Computed values

* Hf6IrSb2 (P-62m), (10-10) surface: r2SCAN meta-GGA surface energy 1.65 J/m^2
* Sc4NiPd2 (R-3m): r2SCAN meta-GGA real part of the dielectric constant at a wavelength of 633 nm -3.6, imaginary part of the dielectric function at 633 nm 9.8
* monoclinic ordered SnSe0.25S0.75 (Pm, #6): r2SCAN+rVV10 and r2SCAN centre wavenumber of the strongest Raman band 145 cm^-1, area percentage of the strongest Raman peak 17, Raman scattering efficiency of the most intense mode 16000 ×10⁻⁹ per cm per sr, Raman scattering efficiency dS/dΩ summed over all modes 95000 ×10⁻⁹ per cm per sr, average electronic dielectric constant 13.14
* monoclinic Mn5SiO12 (C2/m, #12): r2SCAN+U real-space periodicity of the spiral magnetic order 16 Å, spin-spiral turn angle between the closest neighbors that turn, measured from collinear alignment 79 degrees, turn angle per unit length of the magnetic spiral 231 ° per nm
* orthorhombic MgBeO2 (Pna21, #33), at 600 K: r2SCAN meta-GGA force from third-order IFCs as % of that from second-order IFCs at classical thermal displacements 20, four-phonon scattering as a percentage of all scattering of heat-carrying phonons 8, percent of lattice heat conduction due to interband phonon tunneling 9
* monoclinic Na2Lu(CO3)2F (C2/c, #15): r2SCAN meta-GGA electron band mass 3.50 m₀
* trigonal TiMnTe4 (P-3m1, #164): rev-vdW-DF2+SOC density of states N(E) averaged over approximately EF ± 0.2 eV 0.606 states/eV per atom, largest on-site spin moment 2.780 μ_B, magnitude of the largest atomic orbital magnetic moment 0.074 μ_B
* NaC (Immm): GGA-PBEsol formation enthalpy 0.29 eV per atom; vs experimental value: Na2C2 (I41/acd): formation enthalpy 17.16 kJ/mol (powder, 298.15 K, National Bureau of Standards selected value from thermochemical measurements)
* hexagonal LaAg2Al3 (P6/mmm, #191): r2SCAN meta-GGA modulus of elasticity in shear 52 GPa, Young's modulus E 131 GPa
* LaAgGa (P-6m2): r2SCAN meta-GGA bulk modulus 65 GPa
* hexagonal Li2CuAs (P63/mmc, #194): r2SCAN meta-GGA atomic volume 14.8 Å^3/atom
* orthorhombic Ba3Ag4Au4 (Immm, #71): r2SCAN meta-GGA ρλ along the worst axis 43.6 ×10⁻¹⁶ Ω m²
* HfZr2SiO8 (P-42m): GGA-PBEsol formation enthalpy -3.34 eV per atom
* hexagonal Sc6WTe2 (P-62m, #189): r2SCAN meta-GGA interband part of Im ε(ω) at a photon energy of 3 eV 11, interband part of Im ε(ω) at a photon energy of 5 eV 8.3
* MgGeO3 (Pbca), Al on Ge's site, site 8c at 0.19 0.03 0.84: HSE06 hybrid DFT ε(0/-) − Ev 1.36 eV, Ec − ε(0/-) 3.63 eV
* orthorhombic Y2Ni2In (Cmmm, #65): r2SCAN meta-GGA root-mean-square displacement of indium atoms along a at 298 K 0.102 Å, u_rms(In) along b at 298 K 0.081 Å, square root of the c-axis mean-square displacement (MSD) of In at 298 K 0.109 Å
* orthorhombic YCu5Al7 (Imm2, #44): r2SCAN meta-GGA calculated density 5.21 g/cm3, ΔE vs. competing phases -13 meV/atom, atomization energy per atom 4.13 eV per atom, electronic density of states at the Fermi level N(EF) 0.23 per eV per atom
* LiSr2AgO4 (P4/mmm), +3% uniaxial strain along [001]: r2SCAN meta-GGA lowest Γ-point phonon frequency excluding acoustic modes (imaginary reported as negative) 89.22 cm^-1
* orthorhombic Ba3Zn9Al2 (Immm, #71): r2SCAN meta-GGA ρλ along the worst axis 31.3 ×10⁻¹⁶ Ω m²
* K2MnU2Se6 (C2/m): r2SCAN+rVV10 formation enthalpy -1.44 eV per atom
* α-Zr2N2S (10-10), half a layer of S termination above ZrN, from the bulk band edges: HSE06 hybrid DFT surface electron affinity χ 4.65 eV
* monoclinic Ca2Mg3Au2In (Cm, #8): r2SCAN meta-GGA intraband plasma frequency 4.35 eV, rms Fermi velocity ⟨v_F²⟩^(1/2) 6.05 ×10⁵ m/s, interconnect figure of merit ρλ 17.0 ×10⁻¹⁶ Ω m², minimum unscreened plasma frequency 3.43 eV, ωp,max 5.11 eV, product of bulk resistivity and mean free path (ρ0λ) along the optimal axis 12.5 ×10⁻¹⁶ Ω m²
* orthorhombic BaLaNi2Ru2Ge4 (C222, #21): MACE-MPA-0 (machine-learned potential) lowest Γ-point phonon frequency excluding acoustic modes (imaginary reported as negative) 58.69 cm^-1
* Y3Au3Sb4 (I-43d), (100) surface, ending in YAu over 2 Sb, from the bulk band edges: r2SCAN meta-GGA surface electron affinity χ 4.18 eV
* La6Al2Ge (P-62m): r2SCAN meta-GGA lanthanum 5d density of states at the Fermi energy per eV per lanthanum atom 0.74, lanthanum 4f density of states at the Fermi energy per eV per lanthanum atom 0.073, aluminum 3p density of states at the Fermi energy per eV per aluminum atom 0.33, germanium 4s density of states at the Fermi energy per eV per germanium atom 0.027, germanium 4p density of states at the Fermi energy per eV per germanium atom 0.18
* Sr2(BO3)Br (P-3m1): HSE06 hybrid DFT theoretical VBM–CBM gap 4.72 eV
* orthorhombic HgGeSe3 (P2221, #17): r2SCAN+rVV10 formation enthalpy -0.27 eV per atom
* 2H-tungsten diselenide, Ni_W defect: r2SCAN+rVV10 with HSE06 band edges (remark: further charges may be stable) zero-phonon line for electron capture in charge state 0 0.85 eV, lattice reorganization energy λ (e⁻ capture, initial q = 0) 0.06 eV, emission peak energy for radiative electron capture in charge state 0 0.79 eV, emission FWHM at 300 K for electron capture in charge state 0 0.13 eV
* tetragonal NdSCl (P4/nmm, #129): revM06 largest on-site spin moment 3.198 μ_B
* orthorhombic cesium thiocyanate (001) (Pnma, #62), S termination above Cs, from the bulk band edges: r2SCAN+rVV10 surface electron affinity χ 1.02 eV
* PbCdSSe (P3m1), on the lattice of PbHgSSe: r2SCANh theoretical lowest direct bandgap 2.265 eV
* YCoAl2 (Cmcm): r2SCAN meta-GGA intraband plasma frequency 3.62 eV, rms Fermi velocity ⟨v_F²⟩^(1/2) 3.46 ×10⁵ m/s, interconnect figure of merit ρλ 13.7 ×10⁻¹⁶ Ω m², minimum unscreened plasma frequency 2.94 eV, ωp,max 4.21 eV, product of bulk resistivity and mean free path (ρ0λ) along the optimal axis 10.6 ×10⁻¹⁶ Ω m²